Computed values

Crystal & Space group & System & Functional & Remark & Result & expt. \\
\hline
Na2Cu(CO3)(SO4) & P21/m & - & r2SCAN + SOC & - & m$_{orb}$(Cu) for M ∥ [1 0 0.82] 0.026 μ_B; m$_{orb}$(Cu) for M ∥ [1 0 −0.41] 0.028 μ_B & - \\
monoclinic Pb$_3$Na$_2$Br$_8$ & C2/m & - & r2SCAN+rVV10 & - & volume 33.6 Å³ per atom & - \\
monoclinic AgMgSe$_2$O$_6$ & C2/m & uniaxial strain ε = +2.4% along [100] & SevenNet-l3i5 (machine-learned potential) & - & elastic strain energy 0.807 meV per atom; σ$_{uniaxial}$ (tensile > 0) 0.674 GPa & - \\
cubic ordered Na$_{0.25}$Li$_{0.75}$Cl$_{0.75}$Br$_{0.25}$ & Pm$\bar{3}$m & - & DFT (PBEsol) & - & volume 18.8 Å³ per atom & - \\
orthorhombic YBO$_2$Te(100) slab & Cmc2$_1$ & terminated by YBO$_2$Te over YBO$_2$Te, from the bulk band edges & r2SCAN meta-GGA & - & CBM depth below vacuum 2.65 eV & - \\
orthorhombic Sn$_3$PtCa$_4$ & Pmm2 & - & r2SCAN meta-GGA & - & ΔE$_f$ -0.77 eV atom⁻¹ & - \\
K3PaSn2S6 & C2/m & K on Sn's site & r2SCAN+rVV10 with HSE06 band edges & - & (1-/0) level relative to the valence band maximum 0.02 eV; (1-/0) level's depth below the conduction band minimum 2.04 eV & - \\
monoclinic CrPb$_2$KBr$_8$ & P2/m & - & r2SCAN+U+rVV10 & - & magnetization M 0.00 Bohr magnetons per atom & - \\
Na3TmBi2Se6 & C2/m & - & r2SCAN+rVV10 & 4f levels left out & distance to the convex hull 4 meV per atom; density 6.07 g/cm³; formation energy with SOC -1.186 eV atom⁻¹ & - \\
hexagonal Pd$_6$BaSi$_4$ & P$\bar{6}$m2 & - & r2SCAN meta-GGA & - & theoretical band gap 0.00 eV & - \\
triclinic BaP$_8$ & P$\bar{1}$ & valence-band holes & HSE06 + SOC & - & thermopower S with 1e+18 carriers/cm³ at 900 K 669 μV/K; thermopower S with 1e+19 carriers/cm³ at 900 K 472 μV/K; thermopower S with 1e+20 carriers/cm³ at 900 K 275 μV/K; thermopower S with 1e+21 carriers/cm³ at 900 K 85 μV/K & - \\
NiAs-type IrSn & P63/mmc & - & DFT-LDA & - & volume 18.8 Å³ per atom & volume = 19.05 Å³/atom (diffraction) \\
orthorhombic Al$_{12}$Zr$_{11}$Hf & Imm2 & - & DFT-LDA & - & density of states within about 0.4 eV of the Fermi energy 0.831 states/eV per atom & - \\
triclinic Zr$_4$N$_3$ & P$\bar{1}$ & Ti atom occupying a Zr lattice site (Ti$_\text{Zr}$) (5-fold site), 1 out of 16 & r2SCAN meta-GGA & - & lattice constant a 3.242 Å; cell parameter along the b axis 5.601 Å; c-axis lattice parameter 5.598 Å; average distance from the dopant site to its 5 nearest neighbors 2.198 Å; lattice volume change on a per-atom basis -1.359 % & - \\
monoclinic Sc$_2$CeCs$_3$Te$_6$ & C2/m & - & HSE06 hybrid DFT & - & theoretical min. direct gap 1.90 eV & - \\
Ba3InS4Cl & I4/mcm & - & HSE06 hybrid DFT & - & ΔE$_f$ -1.97 eV atom⁻¹ & - \\
tetragonal GdLaO$_2$Te & I4mm & - & r2SCAN meta-GGA & - & electron density-of-states effective mass 3.9 m0; CB effective density of states at room temperature 1.9e+20 per cm³; energy difference from the first conduction band to the next with the same spin 0.26 eV; effective hole mass 0.60 m0; hole DOS mass m$_{dh}$ 3.2 m0; 300 K effective density of valence-band states N$_V$ 1.4e+20 per cm³ & - \\
tetragonal ordered Na$_{0.5}$Li$_{0.5}$GaSe$_2$ & I$\bar{4}$ & - & r2SCAN+rVV10 & - & distance to the convex hull 25 meV per atom; cohesive energy 3.45 eV atom⁻¹; density 4.07 g/cm³ & - \\
orthorhombic SnIn$_2$Pd$_2$ & Pmmn & - & r2SCAN meta-GGA & - & modulus of elasticity in shear 32.6 GPa; modulus of elasticity 88.3 GPa; Poisson's ratio 0.35; density 9.16 g/cm³; K 99.8 GPa; A$_U$ 0.17 & - \\
monoclinic ordered Ba$_{0.5}$Sr$_{1.5}$Pd$_2$Ag & C2 & - & AM05 & - & volume 24.2 Å³ per atom & - \\
LiFeO2 & I41/amd & spins up-down-up-down & DFT (PBEsol) & doubtful & maximum atom-resolved spin moment 2.589 μ_B; energy relative to the FM-initialized state 111.3 meV per Fe atom & LiFeO2 (tetragonal, I41/amd): ordered moment = 4.5 μB (for Fe, 77 K) \\
calcite CaCO3 & R-3c & electrons & r2SCAN + SOC & - & thermopower S with 1e+18 carriers/cm³ at 900 K -836 μV/K; thermopower S with 1e+19 carriers/cm³ at 900 K -637 μV/K; thermopower S with 1e+20 carriers/cm³ at 900 K -439 μV/K; thermopower S with 1e+21 carriers/cm³ at 900 K -243 μV/K & - \\
tetragonal ordered Ga$_{0.625}$Al$_{0.375}$As & P$\bar{4}$ & - & HSEsol & - & ε(0) 11.6 & - \\
monoclinic Nb$_2$O$_{13}$Se$_4$ & Pc & O vacancy (V$_\text{O}$), on the 2a site, fractional coordinates 0.59, 0.1, 0.33 & DD-RSH-CAM & further charges may be stable & (0/2+) level relative to the valence band maximum 2.75 eV; (0/2+) level's depth below the conduction band minimum 2.14 eV & - \\
C2H6Cd & P21/c & at 2 GPa & HSE06+D3(BJ) & - & volume 8.9 Å³ per atom & C2H6Cd (P21/c) at ambient pressure: volume = 11.16 Å³/atom (150 K, diffraction) \\
monoclinic FeGa$_2$P$_3$O$_{12}$ & C2 & - & r2SCAN+U & - & ΔE$_f$ -2.33 eV atom⁻¹ & - \\
orthorhombic Al$_2$Ca$_3$Si$_2$ & Immm & - & HSE06 + SOC & - & ratio of c-axis electrical conductivity to relaxation time at room temperature without doping 20 ×10¹⁸ per Ω m s; ratio of c-axis electrical conductivity to relaxation time at 600 K without doping 20 ×10¹⁸ per Ω m s; ratio of c-axis electrical conductivity to relaxation time at 900 K without doping 19 ×10¹⁸ per Ω m s & - \\
tetragonal copper(I) tetrathiomolybdate (Cu$_2$MoS$_4$) & P$\bar{4}$2m & H interstitial (H$_\text{i}$), growth conditions giving the lowest defect formation energy & r2SCAN+rVV10 with HSE06 band edges & - & defect formation energy E^f for a mid-gap Fermi level 1.42 eV & - \\
α-strontium metasilicate & - & - & LAK & - & ΔE$_f$ -3.26 eV atom⁻¹ & formation enthalpy = -1633.9 kJ/mol, or -3.3868 eV/atom (298 K) \\
Sr2Au3Ga & Pmm2 & - & PET-OMat-S (machine-learned potential) & - & softest optical mode frequency at q = 0 (negative if unstable) 46.94 cm-1 & - \\
tetragonal GaAgFe & P4/nmm & - & r2SCAN meta-GGA & - & number of electrons in occupied 4p states per Ga atom 2.6; DOS-weighted average of E − E$_F$ over occupied Ga 4p states -3.96 eV & - \\
monoclinic PdNb$_2$Te$_6$ & C2/m & - & r2SCAN+rVV10 & - & 4d-projected local density of states at the Fermi level per eV per palladium atom 0.094; 4d-projected local density of states at the Fermi level per eV per niobium atom 0.49; 5s-projected local density of states at the Fermi level per eV per tellurium atom 0.005; 5p-projected local density of states at the Fermi level per eV per tellurium atom 0.16 & - \\